First-principles data

r²SCAN run on Er5Pt3 (P63/mcm) finished: energy of formation = -1.14 eV/atom
BEEF-vdW run on NNbV (P4/nmm, no. 129) finished: energy of formation = -0.83 eV/atom
r²SCAN run on vanadium dihydride (I4/mmm, no. 139) finished: energy of formation = -0.28 eV/atom
r²SCAN run on Mg4NbRh5 (P4/mmm, no. 123) finished: energy of formation = -0.52 eV/atom
GGA-PBEsol run on Cl3InK (R3, no. 146) finished: energy of formation = -1.46 eV/atom
r²SCAN run on Li2ScZn4 (I4/mmm, no. 139) finished: energy of formation = -0.26 eV/atom
r²SCAN run on Au2MgPd3 (Cmmm, no. 65) finished: energy of formation = -0.37 eV/atom
rev-vdW-DF2 run on BrINbSe2 (P-1, no. 2) finished: energy of formation = -0.84 eV/atom
r2SCAN+rVV10 run on H2NaPSe2 (C2/m, no. 12) finished: energy of formation = -0.43 eV/atom
r²SCAN run on ScRuPdGa (F-43m) finished: energy of formation = -0.74 eV/atom
r²SCAN run on BrCdCl2Cs (P4/mmm, no. 123) finished: energy of formation = -1.70 eV/atom
r²SCAN run on GeSc3Te2 (P-3m1, no. 164) finished: energy of formation = -1.25 eV/atom
r²SCAN run on Au8Mn3Ti (Immm, no. 71) finished: energy of formation = -0.35 eV/atom
r²SCAN run on Sm2Sn2O7 (Fd-3m) finished: energy of formation = -2.83 eV/atom; vs experiment: formation enthalpy = -3059 kJ/mol (drop solution calorimetry with the oxides' enthalpies)
GGA-PBEsol run on Ga2PTi6 (P-62m, no. 189) finished: energy of formation = -0.71 eV/atom
r²SCAN run on CoSbSc (P-62m, no. 189) finished: energy of formation = -0.60 eV/atom
r²SCAN run on Co2La8Pd3 (C2/m, no. 12) finished: energy of formation = -0.32 eV/atom
r²SCAN run on O7SbSm3 (Cmcm, no. 63) finished: energy of formation = -3.17 eV/atom
LDA run on Mo2Ag2CoAl3 (P4mm) (remark: doubtful: it includes the strain energy of another functional's geometry) finished: energy of formation = 0.11 eV/atom
rev-vdW-DF2 run on Hf3SSe (Cmcm, no. 63) (remark: doubtful: it includes the strain energy of another functional's geometry) finished: energy of formation = -1.11 eV/atom
r²SCAN run on Ge2IrMg2 (C2/m, no. 12) finished: energy of formation = -0.40 eV/atom
r2SCAN+U+rVV10 run on Br3FeTl (Pnma, no. 62) finished: energy of formation = -0.91 eV/atom
r²SCAN run on GaRu3Ti2 (P4/mmm, no. 123) finished: energy of formation = -0.73 eV/atom
HSE run on Pb3S3SeSn (Pmmm, no. 47) finished: energy of formation = -0.52 eV/atom